Calculated properties

Compound, Symmetry, System, Theory, Sommerfeld coefficient γ [mJ/(mol K²)], lab value
Zr4Ru, R-3m, -, PBEsol+DMFT, 10.675, -
L21 TiMn2Ge, -, -, PBEsol+DMFT, 25.660, -
GdCoAl2, Cmmm, -, PBEsol+DMFT, 7.848, -
TaTi2O6(11-20) surface, P-31m, t_film = 5.0 Å, PBEsol+DMFT, 33.003, -
WV2S4Se2, P-6m2, same cell size and shape as WTa2S4Se2, PBEsol+DMFT, 31.653, -
B20-type MnGe, -, -, PBEsol+DMFT, 20.28, Sommerfeld coefficient 16 mJ/(mol K²)
CoNiAg, P3m1, -, PBEsol+DMFT, 60.09, -
Nb2Mo3, R-3m, -, PBEsol+DMFT, 7.525, "Nb0.4Mo0.6 (alloy, bcc, Im-3m): Sommerfeld coefficient 1.62 mJ/(mol K²)"